Calculated properties

Task: estimate the Boltzmann equation in r2SCAN result for CuVF6 in P-1.
Answer: fractional contribution of intermode tunnelling to κph at T = 300 K from the phonon Boltzmann equation in r2SCAN 9.20 % and average phonon linewidth-to-frequency ratio at 300 K from the Boltzmann transport equation with r2SCAN 3.42 %

Task: estimate the Boltzmann equation in r2SCAN+rVV10 result for TlPt2Se3 in P-3m1.
Answer: fractional contribution of intermode tunnelling to κph at T = 300 K from the phonon Boltzmann equation in r2SCAN 3.30 %, ratio of largest to smallest principal lattice thermal conductivity at 300 K from the phonon Boltzmann equation at the r²SCAN level 5.74, smallest principal value of the lattice thermal conductivity tensor at 300 K from the Boltzmann transport equation with r²SCAN 0.74 W/(m K), average phonon linewidth-to-frequency ratio at 300 K from the Boltzmann transport equation with r2SCAN 0.90 % and orientation-averaged phonon thermal conductivity at 300 K from r²SCAN Boltzmann transport calculations 3.07 W/(m K)

Task: estimate the Boltzmann equation in r2SCAN result for clinoenstatite-type MgGeO3.
Answer: fractional contribution of intermode tunnelling to κph at T = 300 K from the phonon Boltzmann equation in r2SCAN 3.92 %, ratio of largest to smallest principal lattice thermal conductivity at 300 K from the phonon Boltzmann equation at the r²SCAN level 1.83, smallest principal value of the lattice thermal conductivity tensor at 300 K calculated with the r²SCAN functional 9.85 W/(m K), average phonon linewidth-to-frequency ratio at 300 K from the Boltzmann transport equation with r2SCAN 1.12 % and orientation-averaged phonon thermal conductivity at 300 K from r²SCAN Boltzmann transport calculations 12.72 W/(m K)

Experimentally, HfSiO4 (I41/amd) has a thermal conductivity of 11 W/(m K) (polycrystal, 295 K).
Q: What does Boltzmann equation in r2SCAN give for tetragonal HfSiO4 in No. 141?
A: The fractional contribution of intermode tunnelling to κph at T = 300 K from the phonon Boltzmann equation in r2SCAN is 2.00 %, the ratio of largest to smallest principal lattice thermal conductivity at 300 K from the phonon Boltzmann equation at the r²SCAN level is 1.15, the smallest principal value of the lattice thermal conductivity tensor at 300 K from the Boltzmann transport equation with r²SCAN is 19.33 W/(m K), the average phonon linewidth-to-frequency ratio at 300 K from the Boltzmann transport equation with r2SCAN is 1.00 % and the κl,avg at T = 300 K (r²SCAN) is 20.29 W/(m K).

Task: estimate the Boltzmann equation in r2SCAN result for Zn2PN3 in Cmc21.
Answer: fractional contribution of intermode tunnelling to κph at T = 300 K from the phonon Boltzmann equation in r2SCAN 0.64 %, ratio of largest to smallest principal lattice thermal conductivity at 300 K from the phonon Boltzmann equation at the r²SCAN level 1.25, smallest principal value of the lattice thermal conductivity tensor at 300 K from the Boltzmann transport equation with r²SCAN 27.01 W/(m K), average phonon linewidth-to-frequency ratio at 300 K from the Boltzmann transport equation with r2SCAN 1.06 % and κl,avg at T = 300 K (r²SCAN) 30.2 W/(m K)